Computed values

According to r2SCAN+rVV10, monoclinic C8H14Cu2N6O5 [C2/c, monoclinic] has an electric field gradient V_zz at Cu of 5.50 ×10²¹ V/m², an EFG asymmetry parameter η at the Cu site of 0.88, a modulus of the copper nuclear quadrupole coupling e²Qq/h of 29.3 MHz and a position of the highest-frequency peak in the copper NQR spectrum of 16.4 MHz. At the r2SCAN+rVV10 shifted to the HSE06 gap level, monoclinic UPb3Na2Te6 [C2/m, monoclinic] shows an index of refraction at 589 nm along a principal axis tilted 15° from a of 3.56, a refractive index at 589 nm for light polarized along b of 3.60 and an index of refraction at 589 nm for light polarized 34° from the c-axis of 3.84. At the HSE06 hybrid DFT level, tetragonal ZnLa2Ca [P4/mmm, tetragonal] (-1.6% isotropic strain within the (100) plane) shows a lowest q = 0 optical phonon frequency ν_opt (minus sign if imaginary) of 79.15 1/cm. According to r2SCAN+rVV10, CuInTiTe3 [Cmcm] (remark: metallic, and in good metals electrons carry most of the heat) has a K/μ of 1.80, a longitudinal sound velocity v_L of 3.15 km/s, a v_t of 1.78 km/s, a mean sound velocity v_m of 1.98 km/s, a Debye temperature (Θ_D) of 201 K and a minimum phonon thermal conductivity of 0.43 W/m-K. In experiments on MgO2 (Pa-3), the optical gap is 4.41 eV (nanostructure, UV-Vis absorption). According to DFT (PBEsol), cubic MgO2 [Pa-3, cubic] (-1.5% isotropic strain within the (001) plane) has a calculated band gap E_g of 3.89 eV. According to r2SCAN+U shifted to the HSE06 gap, monoclinic V2MgO4 [Cm, monoclinic] has an index of refraction at 589 nm for light polarized 51° from the c-axis of 2.08, an index of refraction at 589 nm along a principal axis tilted 16° from a of 2.16 and a refractive index at 589 nm for light polarized along b of 2.24. According to r2SCAN meta-GGA, rhombohedral CoLa2LiO6 [R-3, rhombohedral] has a density of 6.58 g/cm3 and a cohesive energy per atom of 5.72 eV atom⁻¹. At the SOGGA level, Ni5AgCu4Al2 [Cm] shows a N(E) within ~0.4 eV of E_F of 0.526 states/eV per atom. According to r2SCAN+rVV10, triclinic GdRbP2S6 [P-1, triclinic] has a mean Bader effective charge Q_B of Rb of 0.83 e, a mean Bader effective charge Q_B of Gd of 1.97 e, a mean Bader effective charge Q_B of P of 1.36 e and a mean Bader effective charge Q_B of S of -0.92 e. According to r2SCAN meta-GGA, orthorhombic Pd8Ba2As [Amm2, orthorhombic] has a B_0 of 102 GPa. According to r2SCAN meta-GGA, tetragonal IrMg2Si2 [P4/mbm, tetragonal] has an electric field gradient V_zz at Mg of -0.43 ×10²¹ V/m², an EFG asymmetry parameter η at the Mg site of 0.45, a modulus of the magnesium nuclear quadrupole coupling e²Qq/h of 2.08 MHz, a position of the highest-frequency peak in the magnesium NQR spectrum of 0.601 MHz, an electric field gradient V_zz at Si of 3.64 ×10²¹ V/m² and an EFG asymmetry parameter η at the Si site of 0.71. According to r2SCAN meta-GGA, monoclinic AgPtY2 [P21/m, monoclinic] has an yttrium 4d occupation number per atom of 2.0, a band center ε_4d − E_F of occupied Y states of -2.27 eV, a platinum 5d occupation number per atom of 9.0, a band center ε_5d − E_F of occupied Pt states of -3.43 eV, a silver 4d occupation number per atom of 9.7 and a band center ε_4d − E_F of occupied Ag states of -5.61 eV. According to r2SCAN meta-GGA, the (110) surface of tetragonal Pd8Co [I4/mmm, tetragonal] (top layer 3 Pd, then CoPd2) has a surface energy of 1.68 J m⁻². At the r2SCAN meta-GGA level, orthorhombic RhBi3O7 [C2221, orthorhombic] shows a density of 9.23 g/cm3. At the r2SCAN+rVV10 level, a Co_Ir center in cubic Ir3V [Pm-3m, cubic] (on 1 of 24 sublattice sites) shows a substitution energy E_sub of 0.75 eV. At the r2SCAN meta-GGA level, orthorhombic InPt2Mg2 [Immm, orthorhombic] shows an average QTAIM atomic volume of Mg of 6.1 Å^3, an average QTAIM atomic volume of Pt of 29.8 Å^3 and an average QTAIM atomic volume of In of 20.3 Å^3.